DFT results

Calculations on CoPdNi3 [Imm2] (-1.2% uniaxial strain along [001]) with PBEsol+DMFT yield a Sommerfeld parameter γ of 130.70 mJ/(mol K²).
Calculations on a (1 1 0)-oriented RuCoNi surface [I4mm, no. 107] (10.8 Å slab) with PBEsol+DMFT yield a Sommerfeld parameter γ of 34.35 mJ/(mol K²).
With r2SCAN, quasi-harmonic to first order, at constant pressure, with the electrons' part, if any, we obtain for Heusler Co2FeSi a Cp(300 K) from r2SCAN of 89.2 J/(mol K).
With PET-OMAD-S (machine-learned potential), we obtain for RuTe2 [Pa-3] (at 3 GPa) a lowest ω_opt(Γ) (< 0 if imaginary) of 91.77 cm^-1, an average linear thermal expansion coefficient at 300 K of 8.271 ppm/K, a Grüneisen coefficient at a temperature of 300 K of 1.771, a heat capacity at 300 K under constant pressure of 71.43 J/(mol K) and an entropy S at T = 298.15 K of 96.69 J/(mol K). Experimentally, RuTe2 (Pa-3) at ambient pressure has a heat capacity of 72.42 J/(mol K) (powder, 298.15 K, adiabatic calorimetry) and a standard entropy of 94.95 J/(mol K) (powder, 298.15 K, adiabatic calorimetry).
With r2SCAN, we obtain for Sr2Pd3PtSi4 [P-4m2, no. 115] a ΔE_hull of 37 meV atom⁻¹, an atomization energy per atom of 4.81 eV/atom, a density of states at the Fermi energy of 0.43 per eV per atom, an unenhanced Sommerfeld coefficient γ of 10.1 mJ/(mol K²), a density ρ of 7.20 g/cm³ and a DFT+SOC formation energy of -0.780 eV/atom.
With r2SCAN, we obtain for Ba3Pd2Ga4 [P-6m2, no. 187] a ΔE_hull of 81 meV atom⁻¹, an atomization energy per atom of 3.43 eV/atom, a density of states at the Fermi energy of 0.62 per eV per atom, an unenhanced Sommerfeld coefficient γ of 13.05 mJ/(mol K²) and a density ρ of 5.96 g/cm³.
Calculations on Co4GaAlSn2 [Pmmm, no. 47] with PBEsol+DMFT yield a Sommerfeld parameter γ of 51.280 mJ/(mol K²).
Calculations on ordered Sr0.5Ca0.5F [R-3m, no. 166] with r2SCAN yield a phonon entropy Sph(50 K) of 5.4 J/(mol K), a phonon entropy Sph(100 K) of 19.6 J/(mol K), a phonon entropy Sph(200 K) of 44.8 J/(mol K), a phonon entropy Sph(298 K) of 62.6 J/(mol K), a phonon entropy Sph(600 K) of 96.2 J/(mol K) and a phonon entropy Sph(1000 K) of 121.4 J/(mol K).